* Ag2ZnGa (Fm-3m, no. 225): r2SCAN states at the Fermi level per eV per atom of its element (Ag 4d) 0.038, states at the Fermi level per eV per atom of its element (Zn 3d) 0.004, states at the Fermi level per eV per atom of its element (Ga 4s) 0.072, states at the Fermi level per eV per atom of its element (Ga 4p) 0.35
* C12H11Cl3CoN6 (P-1, no. 2), under 1 GPa: LDA largest spin moment on one atom 2.465 μB
* smithsonite (ZnCO3) (R-3c): BEEF-vdW elastic constant C33 134 GPa, elastic constant C44 33.0 GPa, elastic constant C66 57.6 GPa
* CoGa3 (P4_2/mnm, no. 136): r2SCAN formation energy -0.18 eV per atom [experimental value: formation enthalpy -117.6 kJ/mol (powder, 298 K, direct synthesis calorimetry)]
* Sr3Bi2O8 (R-3m): HSE06 theoretical band gap 2.89 eV
* gamma-CuTi-type TiAg: r2SCAN0 volume 17.1 Å³ per atom [experimental value: TiAg (P4/mmm): volume 17.17 Å³/atom (diffraction)]
* patronite VS4 (C2/c, no. 15), S 2p3/2 XPS peak: HSE06 binding energy from the valence band top 161.43 eV
* BaY2Si2O7F2 (P-1, no. 2): r2SCAN rms displacement along one axis at 0 K (Ba) 0.037 Å, rms displacement along one axis at 0 K (Y) 0.035 Å, rms displacement along one axis at 0 K (Si) 0.040 Å, rms displacement along one axis at 0 K (O) 0.056 Å, rms displacement along one axis at 0 K (F) 0.065 Å
* UAsTe (P4/nmm), +1.5% biaxial strain in the (001) plane: AM05+SOC density of states within about 0.2 eV of the Fermi level 1.896 states/eV per atom, largest spin moment on one atom 1.645 μB, largest orbital moment on one atom, in size 2.787 μB [experimental value: unstrained UAsTe (I4/mmm): ordered moment 1.59 μB (for U, 4.2 K, neutron powder diffraction)]
* Cd3SeS2 (Fdd2, no. 43): r2SCAN r2SCAN gap without the coupling 1.38 eV
* Pu3F8 (Pm-3m, no. 221): r2SCAN+U net magnetic moment 1.45 μB per atom
* Ca2Bi4Sb (I4/mmm, no. 139): r2SCAN+rVV10 nearest neighbours (Bi–Bi) 3.38 Å, nearest neighbours (Ca–Sb) 3.38 Å
* Y2CoRhO6 (P2_1/c, no. 14): r2SCAN+U electronic permittivity 7.32, ionic permittivity 8.86, refractive index 2.71, birefringence 0.125, reflectance below the gap 0.212, electronic polarisability 17.6 Å³ per formula unit
* Ag2Hf(BO3)2 (C2/m), holes: HSE06 + SOC highest power factor over relaxation time (300 K) 12 ×10¹⁰ W/(m K² s), highest power factor over relaxation time (600 K) 25 ×10¹⁰ W/(m K² s), highest power factor over relaxation time (900 K) 32 ×10¹⁰ W/(m K² s)
* ordered Na0.375Li0.625Cl (R-3m, no. 166): r2SCAN formation energy -2.06 eV per atom
* TiGeO4 (P21/c), Nb on Ti's site: r2SCAN with HSE06 band edges (remark: further charges may be stable) unpaired electrons (charge +1) 0.00, unpaired electrons (charge 0) 1
* In6TeO12 (R-3, no. 148): r2SCAN shifted to the HSE06 gap refractive index at long wavelengths 2.00, electronic permittivity 3.98, refractive index at 589 nm 2.05, birefringence at long wavelengths 0.019, birefringence at 589 nm 0.018, Abbe number 24
* MnGe2F6 (C2/c, no. 15): r2SCAN+U+rVV10 electron mass (at 10° from a) 0.60 m_e, electron mass (at 10° from the normal to the ab plane) 1.6 m_e, electron mass (along b) 4.4 m_e
* Hf2PtNi3Al2 (P3m1, no. 156): LAK (remark: doubtful: it includes the strain energy of another functional's geometry) formation energy -0.75 eV per atom
* CsLuCdTe3 (Cmcm, no. 63): HSE06 theoretical band gap 2.27 eV
* CaFeSi4O10 (P4/ncc, no. 130): r2SCAN+U formation energy -2.99 eV per atom
* CaZr2TeO8 (Cmmm, no. 65), (001) biaxial strain, ε = -1.5%: HSE06+BSE binding energy of the lowest direct exciton 0.744 eV, refractive index at 589 nm with excitons 2.047
* CuAg2In4 (C2/m): r2SCAN elastic constant (C46) 0.0 GPa
* NbRu3Ge2 (P4/mmm, no. 123), (110) surface, 4.2 Å thick: rev-vdW-DF2 (remark: doubtful: it includes the strain energy of another functional's geometry) surface energy 1.77 J/m²
* Cd4MgZnSe5Te (Cm, no. 8), (001) biaxial strain, ε = -1%: HSE06 volume 28.3 Å³ per atom
* non-crystalline SrO–TiO2–Ta2O5 (50.8 mol% SrO, 45.6 mol% TiO2, 3.6 mol% Ta2O5): r2SCAN with HSE06's shift (remark: a learned potential made the glass) theoretical Tauc gap 4.68 eV, refractive index at 633 nm 1.971
* SrPt2Ga2 (I4/mmm, no. 139): r2SCAN absorption of a small sphere in water (400 to 700 nm) 28 μm²/μm³, absorption of a small sphere in water (700 to 1350 nm) 5.5 μm²/μm³
* MoP2 (C2/m, no. 12), under 3 GPa: SevenNet-l3i5 (machine-learned potential) lowest optical phonon at the zone centre (negative if imaginary) 108.4 cm⁻¹
* CdGaSbS (R3m, no. 160): MACE-MPA-0 (machine-learned potential) volume 28.1 Å³ per atom
* Tm6SbO12 (R-3): r2SCAN net spin moment without 4f moments (with spin-orbit coupling) 1.00 μB per formula unit
* TiNbFe2 (P4/mmm): r2SCAN quadrupole coupling size (Nb) 3.17 MHz, highest NQR line (Nb) 0.529 MHz, field gradient Vzz (Fe) 0.09 ×10²¹ V/m², field gradient's asymmetry (Fe) 0.00
* CdAu2I4 (I-4, no. 82): r2SCAN+rVV10 distance to the next valence band 0.00 eV